Calculated properties

We ran r2SCAN with HSE06 band edges on Mg on Ga's site in perovskite YGaO3 in Pnma and found that its ZPL position for electron capture by a center of charge 0 is 4.95 eV, its relaxation energy for electron capture in charge state 0 is 1.10 eV, its avg. phonon energy (e⁻ capture at q = 0) is 55 meV, its Huang–Rhys factor S (lower bound, electron capture, q = 0) is 19.8, its classical CC-diagram barrier to nonradiative electron trapping by a defect of charge 0 is 3.38 eV and its luminescence peak if a centre of charge 0 captures an electron radiatively is 3.85 eV.
When Th6RuSn2 in P-62m is calculated with DFT (r2SCAN), the interband contribution to ε_2 at 3 eV is 14 and the interband contribution to ε_2 at 5 eV is 7.3.
When NiPdIn4 in I4/mcm is calculated with DFT (r2SCAN), the n(Ni 3d) per atom summed over filled states is 9.0, the centroid of the occupied Ni 3d PDOS (E_F = 0) is -1.85 eV, the n(Pd 4d) per atom summed over filled states is 9.3, the centroid of the occupied Pd 4d PDOS (E_F = 0) is -3.47 eV, the n(In 5s) per atom summed over filled states is 1.1 and the centroid of the occupied In 5s PDOS (E_F = 0) is -5.57 eV.
Experimentally, CuInSeS (I-42d) has a band gap of 1.25 eV (powder, diffuse reflectance). We ran r2SCANh on CuInSeS in I212121 and found that its calculated smallest direct gap is 0.90 eV, its ρ is 5.28 g/cm³ and its E_compound − E_competing phases is 5 meV per atom.
When AgRuO3 in R-3c is calculated with DFT (r2SCAN), the heat of formation is -0.8 eV per atom.
We ran HISS on a (010) film of TiSiO4 (about 9 Å thick (on the ordered crystal's own axes), with S for the outermost O) and found that its calculated minimum direct band gap is 2.133 eV.
We ran DFT (r2SCAN) on the Sc2RuIn(101) surface in P4/mmm (outermost layer a half layer of In, subsurface Sc) and found that its E_vac − E_F is 3.5 eV.
We ran DFT (r2SCAN) on Pb2Sn2Se2TeS in Cm and found that its volume per atom is 29 Å3/atom.
We ran DFT (r2SCAN) on La3PO3 in C2/m and found that its phosphorus electric field gradient (V_zz) is 1.85 ×10²¹ V/m² and its asymmetry parameter η of the P EFG tensor is 0.70.
Experimentally, UAs (Fm-3m) has a formation enthalpy of -234.3 kJ/mol, or -1.2142 eV/atom (298 K). When uranium arsenide in P63/mmc (started as wurtzite) is calculated with DFT (PBEsol), the heat of formation is 0.0 eV per atom.
When NbVFe4 in F-43m is calculated with DFT (r2SCAN), the mean atoms-in-molecules (AIM) charge on Nb is 0.93 e, the mean atoms-in-molecules (AIM) charge on V is 0.91 e and the mean atoms-in-molecules (AIM) charge on Fe is -0.46 e.
We ran r2SCAN+rVV10 on Ti3SnO8 in Immm and found that its net magnetic moment μ is 0.0 μ_B/atom.
We ran r2SCAN+rVV10 on zinc citrate dihydrate in P-1 and found that its mean atoms-in-molecules (AIM) charge on Zn is 1.39 e, its mean atoms-in-molecules (AIM) charge on H is 0.33 e, its mean atoms-in-molecules (AIM) charge on C is 0.92 e and its mean atoms-in-molecules (AIM) charge on O is -1.24 e.
When η-TiNi3 is calculated with AM05, the G (polycrystalline average) is 111 GPa, the isotropic modulus of elasticity E is 284 GPa, the isotropic transverse contraction ratio is 0.280, the stiffness matrix element C11 is 375 GPa, the stiffness matrix element C12 is 146 GPa and the stiffness matrix element C13 is 121 GPa.
When YZrIrO6 in P-31c is calculated with DFT (r2SCAN), the ⟨V_Bader⟩(Y) is 12.8 Å³, the ⟨V_Bader⟩(Zr) is 10.1 Å³, the ⟨V_Bader⟩(Ir) is 11.3 Å³ and the ⟨V_Bader⟩(O) is 13.9 Å³.
When Mn2FeSn in P4/mmm (on the lattice of Mn2FeGe) is calculated with DFT (PBEsol), the orbital magnetic moment of the most magnetic element is 0.021 μ_B.
When SrZn2MnF8 in I-4 is calculated with r2SCAN+U, the net magnetic moment μ is 0.4 μ_B/atom.
When TiNbSe2Te2 in C2/m is calculated with DFT (LDA) (remark: doubtful: it includes the strain energy of another functional's geometry), the heat of formation is -0.7 eV per atom.
When the point defect H_i in CuAuIn2S4 in Fmm2 is calculated with r2SCAN with HSE06 band edges, the ε(1+/1−) − E_v is 1.59 eV and the E_c − ε(1+/1−) is 0.16 eV.
We ran DFT (r2SCAN) on Sr3Ir3Zn in Cmcm and found that its heat of formation is -0.4 eV per atom.
When CaCu9Ag2 in R-3m is calculated with DFT (r2SCAN), the real part of the dielectric constant at a wavelength of 633 nm is -11 and the imaginary dielectric function ε_2(633 nm) is 12.
We ran DFT (r2SCAN) on Mg8PdIn2 in Immm and found that its unscreened plasma frequency is 5.45 eV, its r.m.s. Fermi speed is 8.41 ×10⁵ m/s, its bulk resistivity × electron mean free path is 14.8 ×10⁻¹⁶ Ω m², its min. plasma freq. is 5.21 eV, its highest plasma frequency ω_p in any direction is 5.71 eV and its resistivity × MFP along the best axis is 13.6 ×10⁻¹⁶ Ω m².
When CoPd9Pt2 in P4/mmm is calculated with DFT (r2SCAN), the net magnetic moment μ is 0.5 μ_B/atom.
We ran hybrid DFT (HSE06) on KTl2Cl3 in Immm and found that its calculated electronic band gap is 3.9 eV.